Ca2CrNbO6 (space group No. 14) by r2SCAN => volume 11.4 Å³/atom
Ru3Co2Rh3 (space group No. 25) by r2SCAN => volume 13.1 Å³/atom
PtSi2S6 (space group No. 162) by r2SCAN+rVV10 => volume 18.7 Å³/atom
Ba3Ca4 (space group I4/mmm) by r2SCAN => volume 53.1 Å³/atom
Pu2SOF2 (space group No. 115) by r2SCAN => volume 17.5 Å³/atom
CaCuSi2 (space group No. 194) by r2SCAN => volume 18.3 Å³/atom
C6H12PN3 (space group No. 160) by r2SCAN+rVV10 => volume 7.9 Å³/atom; vs observed: volume = 8.50 Å³/atom (diffraction)
Ba2InO (space group No. 63) by r2SCAN+rVV10 => volume 28.7 Å³/atom